Simulation summary

We ran r²SCAN on Cs3SrNp2O9 [P-3m1, no. 164] and found that its calculated Eg is 0.00 eV. When P4132 Ta3Al2C (100)/R-3m RbSmS2 (0001) is calculated with r2SCAN+rVV10 (remark: this method failed a lab check: work of separation), the work of separation is 0.562 J m-2. When SrLaAu4 [Immm, no. 71] is calculated with r²SCAN, the magnitude of the La quadrupole coupling constant is 27.6 MHz and the highest pure quadrupole resonance frequency of lanthanum is 5.89 MHz. We ran r²SCAN on Mg(NO3)2 [Pa-3, no. 205] and found that its second-order elastic constant C11 is 51.1 GPa, its second-order elastic constant C12 is 38.2 GPa and its second-order elastic constant C44 is 21.2 GPa. We ran r2SCAN+rVV10 shifted to the HSE06 gap on C8H22I6N2Sn2 [C2/c] and found that its index of refraction for b-polarized light (589 nm) is 2.17, its principal refractive index at 589 nm (5° from a) is 2.25 and its refractive index at 589 nm approximately along c* is 2.36. We ran r²SCAN on CaZn2GaAl [I-4m2, no. 119] and found that its nearest-neighbour Zn–Zn distance is 2.45 Å, its closest Zn–Al contact distance is 2.59 Å, its closest Zn–Ga contact distance is 2.59 Å and its closest Ca–Zn contact distance is 3.14 Å. We ran r²SCAN on Ba2Ir3O10 [C2/m] and found that its formation energy is -1.49 eV per atom. When CsAs4O6I [P6/mmm, no. 191] (at 300 K) is calculated with r2SCAN+rVV10, the κ_lat (a axis) is 7.7 W m-1 K-1, the κL,b is 7.7 W m-1 K-1 and the LTC along the c-axis is 1.3 W m-1 K-1. We ran r2SCAN+rVV10 on Ag (111) on top of SrHfO3 (001) (remark: this method failed a lab check: a work of adhesion's change between two substrates) and found that its work of separation is 0.840 J m-2, its work of adhesion (capped at twice the metal surface energy) is 0.841 J m-2 and its contact angle is 109 degrees. When Ba2SrIn [P4/mmm, no. 123] is calculated with PBEsol, the formation energy is -0.24 eV per atom. We ran r2SCAN+rVV10 with HSE06 band edges on Cd on Mg's site in MgCdSe2 [P-4m2] (in the growth that favours it most) and found that its formation energy in the +2 charge state with the Fermi level at the valence band maximum is 0.78 eV and its formation energy in the 0 charge state with the Fermi level at the valence band maximum is 0.00 eV. We ran r²SCAN on Zn4GaAl [F-43m, no. 216] and found that its abs. cross section per particle volume (small sphere in water, 400–700 nm) is 2.5 μm²/μm³ and its abs. cross section per particle volume (small sphere in water, 700–1350 nm) is 0.62 μm²/μm³. When N on O's site in Ga3O3(PO4) [R3m] (site 3a at 0 0 0.82) is calculated with r2SCAN with HSE06 band edges, the N_unpaired (q = +1) is 2, the N_unpaired (q = 0) is 1 and the N_unpaired (q = -1) is 0.00. Experiment gives unstrained CuAlO2 (R-3m) a volume of 10.04 Å³/atom (diffraction). We ran rigid-ion Morse (force field) on 3R-CuAlO2 (+1% uniaxial strain along [0001]) and found that its cell volume per atom is 9.9 Å³ per atom. We ran GW (G0W0 from r2SCAN) on InAl2As3 [Cc] and found that its calculated Eg is 2.25 eV. When CaMgNi4 [F-43m] is calculated with r²SCAN, the average on-site force constant of Ca is 120 N/m, the average on-site force constant of Mg is 72 N/m and the average on-site force constant of Ni is 112 N/m. We ran r²SCAN on AgZn in contact with 4H-SiC (000-1) and found that its interface energy per unit area is 1.80 J m-2. We ran r²SCAN on Ir2FeGa [Fm-3m] and found that its bare plasma frequency ωpl is 4.45 eV, its RMS Fermi velocity is 4.51 ×10⁵ m/s, its ρ0λ product is 17.2 ×10⁻¹⁶ Ω m² and its transport spin polarisation is 73 %. We ran PBEsol on Rh2AgSn4 [R-3m, no. 166] and found that its bulk modulus K is 104 GPa. We ran r2SCAN+U+rVV10 on ZnMnCl4 [P2/m, no. 10] and found that its cell volume per atom is 21.9 Å³ per atom. When FeGe(BO3)2 [P-1, no. 2] is calculated with r2SCAN+U, the average on-site force constant of Fe is 148 N/m, the average on-site force constant of Ge is 425 N/m, the average on-site force constant of B is 622 N/m and the average on-site force constant of O is 365 N/m. When V12MnSi3 [Pmmm] is calculated with r²SCAN, the magnetization is 0.054 T and the spin polarization of the density of states at the Fermi level is -22 %. When CuIrAsO6 [C2/c, no. 15] is calculated with r2SCAN+U, the magnitude of the As quadrupole coupling constant is 23.4 MHz and the highest pure quadrupole resonance frequency of arsenic is 11.8 MHz. We ran r²SCAN on CsRbSe [P4/nmm] and found that its unit-cell edge length a is 5.833 Å, its lattice parameter c is 8.250 Å, its density is 3.518 g/cm3, its mean nearest-neighbour distance is 3.551 Å and its average distance from Se to its 8 nearest neighbors is 3.573 Å.